First-principles data

Task: estimate the DFT-r2SCAN result for Hf3Zr3AlSb2 (hafnium zirconium aluminum antimonide) (space group P-62m).
Answer: E_hull 0.0 meV atom⁻¹, energy of cohesion 5.62 eV per atom, DOS at the Fermi level 0.31 per eV per atom, bare Sommerfeld coefficient 6.48 mJ/(mol K²), calculated density 9.14 g/cc and formation energy with SOC -0.644 eV per atom

Task: estimate the DFT-r2SCAN result for La10Ga3Ge3 (lanthanum gallium germanide) (space group P-62m).
Answer: E_hull 56 meV atom⁻¹, energy of cohesion 4.37 eV per atom, DOS at the Fermi level 0.61 per eV per atom, bare Sommerfeld coefficient 23.0 mJ/(mol K²) and calculated density 6.03 g/cc

Q: What does PBEsol+DMFT give for NiSi (nickel silicide) (space group C2/m)?
A: The electronic specific heat coefficient is 1.950 mJ/(mol K²).
In experiments on NiSi (Pnma), the Sommerfeld coefficient is 1.73 mJ/(mol K²).

Q: What does r2SCAN+rVV10 give for Tl6Se2IBr2 (space group C2/m)?
A: The E_hull is 108 meV atom⁻¹, the energy of cohesion is 2.74 eV per atom, the DOS at the Fermi level is 0.41 per eV per atom, the bare Sommerfeld coefficient is 10.6 mJ/(mol K²), the calculated density is 7.53 g/cc and the formation energy with SOC is -0.494 eV per atom.